At the DFT (r2SCAN) level, Ni2Sc5Sn (I4/mcm) shows a nearest-neighbour spacing d(Ni–Ni) of 2.62 Å, a distance between the nearest scandium and nickel atoms of 2.67 Å and a distance between the nearest scandium and tin atoms of 3.06 Å.
According to hybrid DFT (HSE06), Au3C2O8 (P21/c) has a calculated electronic band gap of 1.08 eV.
According to r2SCAN+rVV10, a NbGa3(001) (I4/mmm)/GeTe(100) (Fm-3m) stack (remark: this method failed a lab check: work of separation) has an interface separation energy of 1.33 J/m².
According to r2SCAN+rVV10, AlGePSr2 (P21/m) (evaluated at temperature T = 300 K) has a heat-carrier mean free path (median) of 23 nm, a median group velocity vg of the heat carriers of 2.2 km/s and a τ_median of heat-conducting phonons of 10 ps.
At the r2SCANh level, w-AlN shows a volume of 10.3 Å³ per atom. In the lab, AlN (P63mc) shows a volume of 10.43 Å³/atom (diffraction).
At the r2SCAN+rVV10 level, Tl2U2SnTe6 (C2/m) shows a volume of 37.2 Å³ per atom.
At the DFT (r2SCAN) level, CuHf2Sb3 (P-4m2) shows a Hf 5d contribution to N(EF) in states per eV per Hf atom of 0.84, a Cu 3d contribution to N(EF) in states per eV per Cu atom of 0.13, a Sb 5s contribution to N(EF) in states per eV per Sb atom of 0.009 and a Sb 5p contribution to N(EF) in states per eV per Sb atom of 0.24.
At the hybrid DFT (HSE06) level, GeO5SnSr (P-1) shows a calculated min. direct gap of 4.38 eV and a calculated band gap in the presence of spin-orbit coupling of 4.31 eV.